Calculations on cubic ordered InSb<sub>0.125</sub>As<sub>0.875</sub> [F-43m] with r2SCAN+rVV10 yield a 300 K volume of 29.08 Å^3/atom, a theoretical density at a temperature of 300 K of 5.58 g cm⁻³, a static bulk modulus B<sub>0</sub> of 58 GPa, an inverse compressibility at 0 K of 57 GPa, an inverse compressibility at room temperature of 56 GPa and a Cp at room temperature of 47.8 J/(mol K). With r2SCAN+rVV10, we obtain for cubic ordered In<sub>0.125</sub>Ga<sub>0.875</sub>Sb [F-43m] a 300 K volume of 29.40 Å^3/atom, a theoretical density at a temperature of 300 K of 5.57 g cm⁻³, a static bulk modulus B<sub>0</sub> of 54 GPa, an inverse compressibility at 0 K of 53 GPa, an inverse compressibility at room temperature of 52 GPa and a Cp at room temperature of 47.8 J/(mol K). Calculations on β-PbO2 [P42/mnm] with r²SCAN yield a 300 K volume of 14.21 Å^3/atom, a theoretical density at a temperature of 300 K of 9.31 g cm⁻³, a static bulk modulus B<sub>0</sub> of 135 GPa, an inverse compressibility at 0 K of 131 GPa, an inverse compressibility at room temperature of 130 GPa and a Cp at room temperature of 61.8 J/(mol K). Experimentally, PbO2 (P42/mnm) has a volume of 13.88 Å³/atom (diffraction), a density of 9.375 g/cm³ (β, single crystal), a bulk modulus of 175 GPa (rutile type) and a heat capacity of 64.6 J/(mol K) (β, tetragonal, 298 K). Calculations on orthorhombic CaNiGe<sub>2</sub> (calcium nickel germanide) [Cmcm] with r²SCAN yield a 300 K volume of 18.46 Å^3/atom, a theoretical density at a temperature of 300 K of 5.49 g cm⁻³, a static bulk modulus B<sub>0</sub> of 83 GPa, an inverse compressibility at 0 K of 81 GPa, an inverse compressibility at room temperature of 78 GPa and a Cp at room temperature of 97.2 J/(mol K). With r²SCAN, we obtain for rhombohedral Ca<sub>4</sub>IrO<sub>6</sub> (calcium iridium oxide) [R-3c] a 300 K volume of 12.92 Å^3/atom, a theoretical density at a temperature of 300 K of 5.24 g cm⁻³, a static bulk modulus B<sub>0</sub> of 120 GPa, an inverse compressibility at 0 K of 116 GPa, an inverse compressibility at room temperature of 113 GPa and a Cp at room temperature of 234 J/(mol K). Experimentally, Ca4IrO6 (R-3c) has a volume of 12.59 Å³/atom (293 K, diffraction). With r²SCAN, we obtain for zeta-Nb<sub>2</sub>O<sub>5</sub> a 300 K volume of 12.15 Å^3/atom, a theoretical density at a temperature of 300 K of 5.19 g cm⁻³, a static bulk modulus B<sub>0</sub> of 111 GPa, an inverse compressibility at 0 K of 110 GPa, an inverse compressibility at room temperature of 109 GPa and a Cp at room temperature of 130.9 J/(mol K). When it is measured, the volume is 11.91 Å³/atom (diffraction) and the density is 5.29 g/cm³ (B, X-ray). When Nb2O5 (phase not stated) is measured, the heat capacity is 136 J/(mol K) (300 K, crystalline, heated to 1050 C beforehand). Calculations on B3 MgS with r²SCAN yield a 300 K volume of 22.88 Å^3/atom, a theoretical density at a temperature of 300 K of 2.05 g cm⁻³, a static bulk modulus B<sub>0</sub> of 60 GPa, an inverse compressibility at 0 K of 59 GPa, an inverse compressibility at room temperature of 58 GPa and a Cp at room temperature of 43.8 J/(mol K). Measurements on MgS (Fm-3m) find a volume of 17.61 Å³/atom (diffraction), a bulk modulus of 78.9 GPa and a heat capacity of 46 J/(mol K) (298 K). Measurements on MgS (cubic, Fm-3m) find a density of 2.68 g/cm³ (298 K). With r²SCAN, we obtain for hexagonal intermetallic Cu<sub>3</sub>Sn [P6<sub>3</sub>/mmc] a 300 K volume of 14.30 Å^3/atom, a theoretical density at a temperature of 300 K of 8.98 g cm⁻³, a static bulk modulus B<sub>0</sub> of 122 GPa, an inverse compressibility at 0 K of 119 GPa, an inverse compressibility at room temperature of 112 GPa and a Cp at room temperature of 100.8 J/(mol K). Experiment gives Cu3Sn (Cmcm) a volume of 14.29 Å³/atom (293 K, diffraction) and a heat capacity of 100.8 J/(mol K) (polycrystal, 295 K, differential scanning calorimetry). Experiment gives Cu3Sn (Pmmn) a bulk modulus of 113.8 GPa (ultrasonic pulse-echo). Experiment gives Cu3Sn (phase not stated) a density of 8.9 g/cm³ (298 K).